Computed values

When GaGeO₃ (space group P-31m) is calculated with DFT (r2SCAN), the mean atomic volume is 12.4 Å3/atom.
We ran hybrid DFT (HSE06) on AlMo (space group P6₃/mmc) and found that its mean atomic volume is 15.3 Å3/atom.
We ran hybrid DFT (HSE06) on Ga₅InCa₄Si₂ (space group Imm2) and found that its mean atomic volume is 23.5 Å3/atom.
Experiment gives Si (Fd-3m) a volume of 20.02 Å³/atom (300 K, diffraction). We ran modified Tersoff (force field) on open-framework Si (Si24) and found that its mean atomic volume is 21.9 Å3/atom.
When SnCa₂Ge (space group Amm2) is calculated with DFT (r2SCAN), the mean atomic volume is 27.5 Å3/atom.
When Sn₂In₃RhLa₃ (space group P-62m) is calculated with PET-OMat-S (machine-learned potential), the mean atomic volume is 27.2 Å3/atom.
When Al₄Ag₅Ca₂ (space group Fmmm) is calculated with DFT (r2SCAN), the mean atomic volume is 20.8 Å3/atom.
When BaBr₂·2H₂O (space group C2/c) is calculated with DFT (r2SCAN), the mean atomic volume is 16.1 Å3/atom.